r2SCAN run on hexagonal Y₂NiAl₃ (P6₃/mmc) finished: PDOS(EF) of yttrium 4d orbitals per eV per atom of Y = 1.09, PDOS(EF) of nickel 3d orbitals per eV per atom of Ni = 0.78, PDOS(EF) of aluminum 3p orbitals per eV per atom of Al = 0.27
r2SCAN+rVV10 run on rhombohedral SnSb₂Te₄ (R-3m) finished: cell volume per atom = 32.7 Å³ per atom; vs lab value: volume 31.94 Å³/atom (diffraction)